First-principles data

Formula & Space group & Case & measured & Theory & Result \\
\hline
TiMn$_3$P$_6$Te$_2$O$_{24}$ & R3, no. 146 & - & - & r²SCAN+U & computed smallest valence-to-conduction band separation at the same k-point 1.94 eV; computed fundamental gap including spin–orbit effects 1.73 eV \\
NbNpBaO$_6$ & P$\bar{3}$1c, no. 163 & - & - & HSE06 & computed smallest valence-to-conduction band separation at the same k-point 2.98 eV \\
Na2Co(CO3)(SO4) & P21 & - & - & HSE06 & computed smallest valence-to-conduction band separation at the same k-point 4.59 eV \\
zinc-blende GaAs & F$\bar{4}$3m, no. 216 & single point on the r2SCAN geometry & band gap 1.4 eV (cubic, 298 K) & QSGW & computed smallest valence-to-conduction band separation at the same k-point 1.74 eV \\
WAlO$_4$ & Cmmm, no. 65 & - & - & GW (G0W0@r²SCAN) & computed smallest valence-to-conduction band separation at the same k-point 1.64 eV; Z factor at the valence band edge 0.73; quasi-particle pole strength at the conduction band bottom 0.73 \\
ZrBaN$_2$ & P4/nmm, no. 129 & - & smallest direct gap 1.99 eV (298 K, diffuse reflectance), band gap 1.97 eV (polycrystal, optical absorption edge) & HSE06 & computed smallest valence-to-conduction band separation at the same k-point 2.10 eV; computed fundamental gap including spin–orbit effects 2.04 eV; ρ 5.88 g/cm3; decomposition energy ΔE$_d$ (compound minus competing phases) -135 meV atom⁻¹ \\
MgLi$_4$TeO$_6$ & C2, no. 5 & - & - & HSE06 & computed smallest valence-to-conduction band separation at the same k-point 5.69 eV; computed fundamental gap including spin–orbit effects 5.39 eV; computed lowest direct energy gap with spin–orbit effects 5.69 eV \\
Pu$_2$CdBa$_3$O$_9$ & P$\bar{3}$m1, no. 164 & - & - & HSE06 & computed smallest valence-to-conduction band separation at the same k-point 3.06 eV \\
ZrMn$_2$CaO$_6$ & R3, no. 146 & - & - & r²SCAN+U & computed smallest valence-to-conduction band separation at the same k-point 1.02 eV \\
Hf$_2$N$_2$Se & P6$_3$/mmc, no. 194 & - & - & GW (G0W0@r²SCAN) & computed smallest valence-to-conduction band separation at the same k-point 2.83 eV; Z factor at the valence band edge 0.78; quasi-particle pole strength at the conduction band bottom 0.81; computed fundamental gap including spin–orbit effects 1.56 eV; computed lowest direct energy gap with spin–orbit effects 2.80 eV \\
C$_6$H$_9$N$_3$S & P$\bar{1}$, no. 2 & - & - & r²SCAN+rVV10 & computed smallest valence-to-conduction band separation at the same k-point 2.89 eV \\
MoCoKS$_3$ & P2$_1$/m, no. 11 & - & - & HSE06 & computed smallest valence-to-conduction band separation at the same k-point 1.64 eV \\